Computed values

Crystal & Symmetry & System & Functional & Remark & Result & experiment \\
\hline
monoclinic Cu2ZnSiTe2Se2 & C2 & - & HSE06+SOC & - & undoped Seebeck coefficient (best conducting, 600 K) -571 μV/K; undoped Seebeck coefficient (best conducting, 900 K) -364 μV/K; undoped Seebeck coefficient (second, 600 K) -501 μV/K; undoped Seebeck coefficient (second, 900 K) -372 μV/K; undoped Seebeck coefficient (third, 600 K) -598 μV/K; undoped Seebeck coefficient (third, 900 K) -312 μV/K & - \\
monoclinic Sc2RhGe & P21/m & - & r²SCAN & - & volume 18 Å³/atom & - \\
V2Co3Ni & Cmmm & at 5 GPa & r²SCAN & - & lowest optical phonon at the zone centre (negative if imaginary) 152.3 cm⁻¹ & - \\
rhombohedral Lu3ScO6 & R-3 & zirconium at the scandium position (Zr_Sc), Wyckoff position 3b at (0, 0, 0.5) & r2SCAN with HSE06 band edges & further charges may be stable & transition level above valence band (+1/0) 5.14 eV; transition level below conduction band (+1/0) 0.81 eV; transition level above valence band (0/-1) 5.34 eV; transition level below conduction band (0/-1) 0.61 eV; transition level above valence band (-1/-3) 5.91 eV & - \\
tetragonal LiBrF4 & I-4 & - & r2SCAN shifted to the HSE06 gap & - & refractive index at 589 nm (across c) 1.77; refractive index at 589 nm (along c) 1.34 & - \\
tetragonal V3P & I-4 & - & r²SCAN & - & mean interband ε2 from 800 to 2500 nm 56 & - \\
Ca8MgNiPtCd & Imm2 & wavelength: 633, thickness: 10 & r²SCAN & - & yellowness b* 5; chroma C* 6; share of sunlight that a flat surface absorbs 33 %; transmittance of daylight through a film 10 nm thick 43 %; width of the hyperbolic range of photon energy 0.00 eV; contrast of the reflectance between polarisations at 633 nm 1 points & - \\
tetragonal Hf5Fe4Co & P4/mmm & - & r²SCAN & - & electrons per atom (filled shells, Hf 5d) 3.2; band centre from the Fermi level (filled shells, Hf 5d) -2.40 eV; electrons per atom (filled shells, Fe 3d) 6.9; band centre from the Fermi level (filled shells, Fe 3d) -1.62 eV; electrons per atom (filled shells, Co 3d) 7.8; band centre from the Fermi level (filled shells, Co 3d) -2.39 eV & - \\
Cmcm InVO4(010) on R-3m MgAl2Se4(0001) & - & - & r2SCAN+rVV10 & - & work of separation 0.22 J/m²; shortest distance across 2.99 Å; interface dipole 0.64 eV & - \\
Sm(OH)2F & P21/m & - & r²SCAN & - & electron mass (at 18° from the normal to the ab plane) 0.61 m_e; electron mass (along b) 0.62 m_e; electron mass (at 18° from a) 0.76 m_e & - \\
orthorhombic Nb2CSi & Imm2 & lattice fixed to that of W2CSi & PBEsol & doubtful: the cells may differ in a second way, such as a distortion that only some of them made, so their differences needn't come from the stated change & density of states within about 0.2 eV of the Fermi level 0.423 states/eV per atom; mean Fermi velocity 3.619 10⁵ m/s; Drude plasma energy (mean over directions) 3.711 eV; resistivity times mean free path, ρλ (mean over directions) 15.32 10⁻¹⁶ Ω m² & - \\
tetragonal Rb3AgI2 & I4/mmm & - & r2SCAN+rVV10 & - & nearest neighbours (Rb–Ag) 3.59 Å; nearest neighbours (Rb–I) 3.63 Å & - \\
NbRh & P4/mmm & - & HSE06 & - & volume 15 Å³/atom & volume = 15.38 Å³/atom (diffraction) \\
hexagonal Ir12In2Si7 & P-6 & - & r²SCAN & - & resistivity times mean free path along worst axis 49.4 ×10⁻¹⁶ Ω m² & - \\
monoclinic Sn2P2Se6 & P21/c & selenium monovacancy (V_Se), Wyck. 4e, frac. coords [0.1, 0.19, 0.94] & HSE06 & - & transition level above valence band (+2/0) 0.23 eV; transition level below conduction band (+2/0) 1.48 eV; transition level above valence band (0/-2) 1.50 eV; transition level below conduction band (0/-2) 0.21 eV & - \\
orthorhombic Mo2C & - & Mo 3d5/2 core electrons & HSE06 & - & binding energy from the Fermi level 227.13 eV & - \\
tetragonal Pd5HgP & P4/mmm & - & r²SCAN & - & states at the Fermi level per eV per atom of its element (Pd 4d) 0.25; states at the Fermi level per eV per atom of its element (Hg 5d) 0.049; states at the Fermi level per eV per atom of its element (P 3p) 0.45 & - \\
cubic Ni2HfGa & Fm-3m & - & rVV10 & - & net moment 0.0 μB/atom & - \\
La2ONBr & C2/m & - & r²SCAN & - & electrons per atom (filled shells, N 2p) 3.8; band centre from the valence band top (filled shells, N 2p) -0.77 eV; electrons per atom (filled shells, Br 4p) 5.4; band centre from the valence band top (filled shells, Br 4p) -3.54 eV & - \\
monoclinic MgZn2(AsO4)2 & P21/c & - & r²SCAN & - & electron mass (along a) 0.37 m_e; electron mass (normal to the ab plane) 0.41 m_e; electron mass (along b) 0.41 m_e & - \\
trigonal NbZr5C6 & P-3m1 & lattice fixed to that of NbTi5C6 & PBEsol & - & lowest optical phonon at the zone centre (negative if imaginary) 134.7 cm⁻¹ & - \\
SrRh2GeP & I4mm & - & r²SCAN & - & field gradient Vzz (Sr) -3.17 ×10²¹ V/m²; field gradient's asymmetry (Sr) 0.00; quadrupole coupling size (Sr) 23.4 MHz; highest NQR line (Sr) 3.90 MHz; field gradient Vzz (Rh) -0.90 ×10²¹ V/m²; field gradient's asymmetry (Rh) 0.71 & - \\
tetragonal CaNi2GeAs & I4mm & - & r²SCAN & - & states at the Fermi level 0.60 per eV per atom & - \\
orthorhombic Rb2Te3 & Pnma & arsenic at the tellurium position (As_Te), Wyck. 4c, x/a = 0.38, y/b = 0.25, z/c = 0.17 & r2SCAN+rVV10 with HSE06 band edges & - & zero phonon line (hole capture at charge -1) 0.99 eV; relaxation energy (hole capture at charge -1) 0.26 eV; mean phonon energy (hole capture at charge -1) 13 meV; lower bound on the Huang Rhys factor (hole capture at charge -1) 19.4; classical barrier to nonradiative capture (hole capture at charge -1) 0.53 eV; emission peak if radiative (hole capture at charge -1) 0.74 eV & - \\